LiCoPO4 (Pnma): theory against experiment

Curie-Weiss temperature: calculated: r2SCAN+U -41 K | expt.: -90 K
Volume: calculated: rev-vdW-DF2 9.849 Å³/atom; r2SCANh 10.01 Å³/atom; SevenNet-0 (machine-learned potential) 10.18 Å³/atom; r2SCAN+U 10.13 Å³/atom; GGA-PBE 10.18 Å³/atom; HSE 10.16 Å³/atom; PBE+U 10.16 Å³/atom | expt.: 10.09 Å³/atom (298 K, diffraction); 10.16 Å³/atom (298 K, diffraction); 10.11 Å³/atom (300 K, diffraction); 10.15 Å³/atom (243 K, diffraction)
Young's modulus: calculated: r2SCAN+U 140 GPa | expt.: 106 GPa (polycrystal, 98% dense, nanoindentation); 137 GPa (polycrystal, 98% dense, nanoindentation)
Néel temperature: calculated: r2SCAN+U 18 K | expt.: 23 K (olivine); 21.6 K (by magnetometry and neutron diffraction, on a single crystal)
Band gap: calculated: r2SCAN+U 3.39 eV; LDA 0.00 eV; HSE 4.57 eV; rev-vdW-DF2 0.29 eV | expt.: 4.6 eV (optical gap, powder, main absorption edge in diffuse reflectance)
Net moment: calculated: revPBE 0.429 μB/atom; PBE+U 0 μB/atom; rev-vdW-DF2 0.429 μB/atom; r²SCAN 0 μB/atom; r2SCANh 0 μB/atom; r2SCAN+U 0 μB/atom; LDA 0.429 μB/atom; GGA-PBE 0.429 μB/atom; HSE 0 μB/atom | expt.: 0.5143 μB (saturation moment per atom, olivine, orthorhombic, along b, pulsed-field magnetization)